Calculated properties

Within GW (G₀W₀@r²SCAN), chalcopyrite BeGeN2 is found to have a theoretical bandgap of 5.00 eV. Experiment gives BeGeN2 (Pmc21) a band gap of 4.9 eV (powder, diffuse reflectance).
Within DFT-r2SCAN, AlBW MAB phase is found to have an average on-site harmonic force constant for tungsten of 332 N/m, an average on-site harmonic force constant for aluminum of 183 N/m and an average on-site harmonic force constant for boron of 219 N/m.
Ca2Ir2P in C2/c was studied in DFT-r2SCAN, where its λ_dip (reflectance) equals 520 nm and its reflectivity at the dip wavelength equals 39 %.
Within DFT-r2SCAN, AuBa2In3 in Cm is found to have an average QTAIM atomic volume of Ba of 29.0 Å^3, an average QTAIM atomic volume of Au of 33.6 Å^3 and an average QTAIM atomic volume of In of 31.7 Å^3.
Within r²SCAN+rVV10, P4/nmm Ta2Se(001) on P63mc GaN(11-20) is found to have a shortest film–substrate distance of 2.98 Å and an interfacial dipole shift of -0.448 eV.
As3B4P in P-43m was studied in DFT-HSE06, where its theoretical bandgap equals 1.82 eV.
Ga3ZnZr4 in Pmm2 was studied in DFT-r2SCAN (remark: metallic, and in good metals electrons carry most of the heat), where its ratio of bulk modulus to shear modulus equals 1.73, its longitudinal wave speed cL equals 5.54 km/s, its transverse elastic wave velocity vt equals 3.17 km/s, its average speed of sound equals 3.52 km/s, its T_Debye equals 391 K and its amorphous limit of the lattice thermal conductivity equals 0.92 W/m-K.
S6SnTiZr in P3m1 (under uniaxial strain of +2% in the [11-20] direction, other dimensions fixed) was studied in TPSSh, where its theoretical Eg^dir equals 1.105 eV.
F8Na6V in Fm-3m was studied in r²SCAN+U, where its electron effective mass mn* (density of states) equals 0.37 m₀, its effective density of states at the conduction band edge at 300 K equals 5.6e+18 cm^-3, its energy distance to the next-lowest conduction band with the same spin orientation equals 2.09 eV, its energy of the opposite-spin conduction band minimum above the CBM equals 0.16 eV, its hole density-of-states effective mass equals 42 m₀ and its Nv at 300 K equals 6.8e+21 cm^-3.
Within MACE-MPA-0 (machine-learned potential), Fe3PtNi2 in Cmmm is found to have a B0 of 180 GPa.
Within DFT-HSE06, N4Ta2Y in Cmcm is found to have a theoretical bandgap of 0.00 eV.
Holes in CaBiCuS3 in P21/m was studied in HSE06 + SOC, where its 300 K Seebeck coefficient when doped to 1e+18 carriers per cubic centimeter equals 646 μV K⁻¹, its 300 K Seebeck coefficient when doped to 1e+19 carriers per cubic centimeter equals 447 μV K⁻¹, its 300 K Seebeck coefficient when doped to 1e+20 carriers per cubic centimeter equals 246 μV K⁻¹ and its 300 K Seebeck coefficient when doped to 1e+21 carriers per cubic centimeter equals 23 μV K⁻¹.